{"formula": "trigonal magnesium germanium nitride (MgGeN2)", "sg": "P3m1", "xc": "PET-OMAD-S (machine-learned potential)", "elastic constant C44 [GPa]": 48.57, "Poisson's ratio (Hill average)": 0.294, "longitudinal speed of sound in a polycrystal [km/s]": 7.176, "transverse speed of sound in a polycrystal [km/s]": 3.877, "elastic Debye temperature [K]": 562.9}
{"formula": "monoclinic NaCaMnF6", "sg": "P2_1", "xc": "r²SCAN+U+rVV10", "volume [Å³/atom]": 12.7}
{"formula": "GaGe2As3", "sg": "R3m", "xc": "r²SCAN+D4", "energy of formation [eV/atom]": -0.10}
{"formula": "rhombohedral sodium azide (NaN3)", "sg": "R-3m", "case": "+1.6% biaxial strain in the (0001) plane", "xc": "r2SCAN meta-GGA", "energy relative to the unstrained cell [meV/atom]": 0.440, "mean in-plane stress, positive in tension [GPa]": 0.629}
{"formula": "tetragonal La2CuMnO6", "sg": "I4/m", "xc": "r2SCAN meta-GGA", "largest atomic moment [μB]": 2.56, "magnetisation [T]": 0.00, "size of the spin polarisation at Fermi level [%]": 0.0, "lead of parallel spins over the best other order [meV per magnetic atom]": -11}
{"formula": "trigonal Tl4MnS3", "sg": "P3m1", "xc": "r2SCAN meta-GGA", "density [g/cm³]": 6.82, "energy above competing phases [meV/atom]": 29, "cohesive energy [eV/atom]": 3.13}
{"formula": "Ti(SeO3)2", "sg": "P-3", "xc": "HSE06 hybrid DFT", "computed least direct gap [eV]": 4.09}
{"formula": "tetragonal lithium triborate (LiB3O5)", "sg": "I-42d", "xc": "r²SCAN+rVV10", "volume [Å³/atom]": 12.7, "expt.": "LiB3O5 (Pna21): volume = 8.98 Å³/atom (123 K, diffraction)"}
{"formula": "tetragonal rutile tin dioxide", "case": "+1.2% shear strain between [001] and [100]", "xc": "GGA-PBEsol", "lowest optical phonon at the zone centre (negative if imaginary) [cm⁻¹]": 102.6}
{"formula": "fluorite-type titanium hydride", "case": "+1% biaxial strain in the (001) plane", "xc": "r2SCAN meta-GGA", "density of states within about 0.2 eV of the Fermi level [states/eV per atom]": 0.466, "mean Fermi velocity [10⁵ m/s]": 2.184, "Drude plasma energy (mean over directions) [eV]": 3.073, "Drude plasma energy (in the basal plane) [eV]": 3.083, "Drude plasma energy (along c) [eV]": 3.053, "resistivity times mean free path, ρλ (mean over directions) [10⁻¹⁶ Ω m²]": 13.43}
{"formula": "cubic lutetium monosulfide (LuS)", "sg": "Fm-3m", "case": "on the lattice of ScS", "xc": "GGA-PBEsol", "electron-phonon coupling constant λ": 0.537, "electrons' mean free path at 300 K [nm]": 6.912}
{"formula": "Tl2NiMnO6", "sg": "R3", "case": "start: HSE06", "xc": "G₀W₀@HSE06", "band gap by G0W0 from HSE06 [eV]": 2.03, "least direct gap within one spin by G0W0 from HSE06 [eV]": 2.50, "splitting of the conduction edge between the spins by G0W0 from HSE06 [eV]": 0.06, "splitting of the valence edge between the spins by G0W0 from HSE06 [eV]": 0.16}
{"formula": "orthorhombic Np3Ir4Ge4", "sg": "Immm", "xc": "r2SCAN meta-GGA", "volume [Å³/atom]": 18.4}
{"formula": "tetragonal LiSmO2", "sg": "P4/mmm", "xc": "HSE06 hybrid DFT", "remark": "4f levels left out", "computed least direct gap [eV]": 2.35}
{"formula": "orthorhombic AgZn2InS4", "sg": "Pmn2_1", "case": "temperature: 300", "xc": "Boltzmann equation in r²SCAN", "mean lattice thermal conductivity in r2SCAN at 300 K [W/(m K)]": 3.94, "lattice thermal conductivity in its worst direction at 300 K by the Boltzmann equation in r2SCAN [W/(m K)]": 3.47, "ratio of the best direction's lattice thermal conductivity to the worst's at 300 K by the Boltzmann equation in r2SCAN": 1.24, "mean width of the phonons, as a share of their frequency, at 300 K by the Boltzmann equation in r2SCAN [%]": 1.5, "share of the lattice thermal conductivity that is tunnelling between modes at 300 K by the Boltzmann equation in r2SCAN [%]": 3}
{"formula": "cubic NiCu2", "sg": "Fm-3m", "xc": "PET-OMat-S (machine-learned potential)", "bulk modulus [GPa]": 118}
{"formula": "ScAgSn", "sg": "F-43m", "xc": "GGA-PBEsol", "volume [Å³/atom]": 22.1, "expt.": "ScAgSn (P-62m): volume = 20.94 Å³/atom (293 K, diffraction)"}
{"formula": "orthorhombic CrTiF7", "sg": "Imma", "xc": "r²SCAN+U", "largest altermagnetic splitting [eV]": 0.07, "mean altermagnetic splitting [eV]": 0.012, "lead of the best altermagnetic order over the best other [meV per magnetic atom]": 0.0}
{"formula": "rhombohedral Ga2TeSe", "sg": "R3m", "case": "2D form, 4 layers", "xc": "r²SCAN+D3(BJ)", "cleavage energy [J/m2]": 0.29}
{"formula": "KTaO3", "sg": "Pm-3m", "case": "+2.4% biaxial strain in the (001) plane", "xc": "PBE0@PBE", "computed smallest direct gap [eV]": 5.068, "expt.": "unstrained KTaO3 (Pm-3m): smallest direct gap = 4.15 eV (295 K, spectroscopic ellipsometry)"}
{"formula": "monoclinic Sr2CdZnO4", "sg": "Cm", "xc": "r2SCAN meta-GGA", "volume [Å³/atom]": 14.4}
{"formula": "tetragonal SnSi3", "sg": "P-4m2", "xc": "r2SCAN meta-GGA", "volume [Å³/atom]": 23.4}
{"formula": "Na2Mg(PO4)F", "sg": "Pbcn", "xc": "r²SCAN, of the electrons alone, at long wavelengths", "refractive index": 1.513, "birefringence": 0.011}
{"formula": "hcp osmium", "case": "+0.75% shear strain between [0001] and [1-100]", "xc": "GGA-PBEsol", "electron-phonon coupling constant λ": 0.411, "electrons' mean free path at 300 K [nm]": 8.660, "expt.": "unstrained Os (P63/mmc): electron–phonon coupling constant = 0.39 (by McMillan's formula, from Tc and Debye temperature, mu* = 0.13)"}
{"formula": "Ca2Pd2CuGe3", "sg": "Amm2", "xc": "r2SCAN meta-GGA", "volume [Å³/atom]": 19.4}
{"formula": "hexagonal Zr5CoPb3", "sg": "P6_3/mcm", "xc": "a learned potential, quasi-harmonic to first order, on a structure that the potential relaxed and DFT didn't", "mean linear thermal expansion at 300 K by a learned potential [10⁻⁶/K]": 10.3, "mean linear thermal expansion from 300 to 1000 K by a learned potential [10⁻⁶/K]": 10.5, "mean Grüneisen parameter at 300 K by a learned potential": 1.83, "thermal pressure coefficient at 300 K by a learned potential [MPa/K]": 3.44, "thermal expansion along a at 300 K by a learned potential [10⁻⁶/K]": 6.6, "thermal expansion along b at 300 K by a learned potential [10⁻⁶/K]": 6.6}
{"formula": "hexagonal ScMg6In3B8", "sg": "P-6m2", "xc": "r2SCAN meta-GGA", "volume [Å³/atom]": 13.8}
{"formula": "tetragonal La2ReO5", "sg": "I4/m", "xc": "HSE06 hybrid DFT", "computed least direct gap [eV]": 2.15}
{"formula": "orthorhombic tin monoxide (SnO)", "sg": "Pmn2_1", "case": "2D form, 2 layers", "xc": "PBE+D3(BJ)", "cleavage energy [J/m2]": 0.41}
{"formula": "tetragonal AlB2N3", "sg": "I-4m2", "case": "+0.5% biaxial strain in the (100) plane", "xc": "GGA-PBEsol", "energy relative to the unstrained cell [meV/atom]": 0.839, "mean in-plane stress, positive in tension [GPa]": 3.809}
{"formula": "PbFI", "sg": "P4/nmm", "xc": "PET-OMAD-S (machine-learned potential)", "lowest optical phonon at the zone centre (negative if imaginary) [cm⁻¹]": 38.14}
{"formula": "post-perovskite calcium stannate", "xc": "HSE06 hybrid DFT", "computed least direct gap [eV]": 4.33}